Benchmark for BaH2 (Pnma)

Density
- calculated, PBEsol: 4.398 g/cm³
- calculated, r²SCAN+rVV10: 4.25 g/cm³
- calculated, optB86b-vdW: 4.28 g/cm³
- calculated, r²SCAN: 4.17 g/cm³
- calculated, PBE: 4.161 g/cm³
- measured: 4.16 g/cm³ (orthorhombic, 298 K)
- measured: 4.15 g/cm³ (distorted PbCl2 type)
- measured: 4.21 g/cm³ (298 K)

Volume
- calculated, PBE0: 18.44 Å³/atom
- calculated, MACE-MPA-0 (machine-learned potential): 18.34 Å³/atom
- calculated, LDA: 16.93 Å³/atom
- calculated, r²SCAN0: 18.51 Å³/atom
- calculated, PBEsol: 17.56 Å³/atom
- calculated, PBE+D3: 17.85 Å³/atom
- calculated, vdW-DF2: 19.52 Å³/atom
- calculated, PET-OMat (a learned potential that was trained on PBE), at its own relaxed structure and not DFT's: 18.78 Å³/atom
- calculated, HSE06: 18.45 Å³/atom
- calculated, r²SCAN: 18.5 Å³/atom
- calculated, HSE06+D3: 17.42 Å³/atom
- calculated, rev-vdW-DF2: 18.09 Å³/atom
- calculated, PET-MAD-S 1.6 (machine-learned potential): 18.45 Å³/atom
- calculated, MS2: 18.36 Å³/atom
- measured: 18.54 Å³/atom (diffraction)

Entropy at 300 K
- calculated, r²SCAN: 57.39 J/(K mol BaH2)
- calculated, PET-OMAD-S (machine-learned potential): 58.74 J/(K mol BaH2)
- calculated, PBEsol: 57.6 J/(K mol BaH2)
- measured: 63 J/(mol K) (standard entropy, orthorhombic)
- measured: 15.4 cal/(mol K) (standard entropy, 298 K)

Formation energy
- calculated, RPBE: -0.444 eV/atom
- calculated, LAK: -0.658 eV/atom
- calculated, BEEF-vdW, with its ensemble's spread: -0.549 eV/atom
- calculated, PBE: -0.511 eV/atom
- calculated, vdW-DF3-opt2: -0.608 eV/atom
- calculated, PBEsol: -0.545 eV/atom
- calculated, revPBE+D3: -0.567 eV/atom
- calculated, vdW-DF2: -0.667 eV/atom
- calculated, PET-OMATPES (a learned potential that was trained on r²SCAN), at its own relaxed structure and not DFT's: -0.68 eV/atom
- calculated, PBE0: -0.605 eV/atom
- calculated, B3LYP: -0.646 eV/atom
- calculated, HSE06: -0.582 eV/atom
- calculated, r²SCAN+D4: -0.683 eV/atom
- calculated, LDA: -0.652 eV/atom
- measured: -171.5 kJ/mol, or -0.5925 eV/atom (formation enthalpy, orthorhombic, 298 K)
- measured: -177 kJ/mol, or -0.6115 eV/atom (formation enthalpy, 298 K)

Heat capacity at 300 K
- calculated, PET-OMAD-S (machine-learned potential): 47.07 J/(K mol BaH2)
- calculated, r²SCAN: 46.23 J/(K mol BaH2)
- calculated, PBEsol: 46.14 J/(K mol BaH2)
- measured: 46 J/(mol K) (heat capacity, 298 K)